Computed values

r2SCAN run on Pr(SO4)(OH) (P21/c) finished: volume = 11.7 Å³ per atom [observed: volume 11.55 Å³/atom (90 K, diffraction)]
HSE12s run on Nb3WMo6 (P21/m), (010) surface, 6.7 Å film finished: workfunction = 4.70 eV
r²SCAN with HSE06 band edges run on Cd1 Cu2 Ge1 S1 Se3 (Cm), Cu vacancy defect finished: (0/-) CTL above the VBM = 0.04 eV, (0/-) CTL below the CBM = 0.98 eV
r2SCAN run on Hf2 Li3 Np1 S6 (C2/m) finished: E_form = -1.74 eV per atom
PBEsol run on ordered In₀.₅Al₀.₅N (P3m1) finished: volume = 12.9 Å³ per atom
HSE06 run on Ti4W4C5 (R3m), V substituting for Ti (3-fold site), 1 in 8 finished: substitution energy E_sub = 0.82 eV
r²SCAN+rVV10 shifted to the HSE06 gap run on Se3 Sr1 (Pc) finished: computed onset energy in excess of the band gap Eg = 0.09 eV, photon energy at which the direct absorption coefficient reaches 10 μm⁻¹ = 1.89 eV, photovoltaic efficiency limit of a 0.5 μm film from direct optical transitions = 30.8 %
BEEF-vdW run on Hf4 Pt1 S6 Se4 (P3m1) finished: reciprocal of the direction-averaged inverse hole effective mass = 0.333 mₑ
r2SCAN run on Ir2 Mn1 (Pnma) finished: principal component of the electric field gradient at the manganese site = -0.60 ×10²¹ V/m², absolute value of eQV_zz/h at the manganese nucleus = 4.82 MHz, highest Mn NQR frequency = 1.43 MHz
r2SCAN run on La2MgAl3 (P63/mmc) finished: worst-axis resistivity scaling figure of merit ρ0 × λ = 27.6 ×10⁻¹⁶ Ω m²
r2SCAN run on bcc Tl(100) slab, Tl termination above Tl finished: surface energy γ = 0.36 J/m² [observed: Tl (phase not stated): mean surface energy 0.562 J/m² (525 to 559 K)]
PBEsol run on Cs4Pb4I3Cl9 (Pm), +3% biaxial strain in the (100) plane, other dimensions held finished: electron band mass = 0.83 mₑ
r2SCAN run on HoPdBi (F-43m), (110) surface, ending in HoPdBi over HoPdBi finished: surface energy γ = 1.14 J/m²
r2SCAN run on Ba7Pd(BO3)6 (R-3), (11-20) surface, ending in half a plane of Ba2O2 over Ba finished: surface energy γ = 0.82 J/m²
r2SCAN run on Ni12SiB5 (Immm) finished: N(EF) = 0.50 per eV per atom
r²SCAN+rVV10 with dielectric-dependent hybrid r²SCAN band edges run on F-43m AlP(110) on I-42d CuGaSe2(110), fit 2 (remark: this method missed its lab check) finished: Ev(AlP) - Ev(CuGaSe₂) = -0.88 eV, Ec(AlP) - Ec(CuGaSe₂) = 0.35 eV